{"compound": "TmFe4B", "space_group": "P6/mmm", "method": "the Hubbard-I limit (on PBEsol, with multiplets scaled to measurement)", "valence state of the f-block ion (Hubbard-I limit)": 3, "Hubbard-I charge-transfer energy ΔCT (filled bands → f shell) [eV]": 2.7}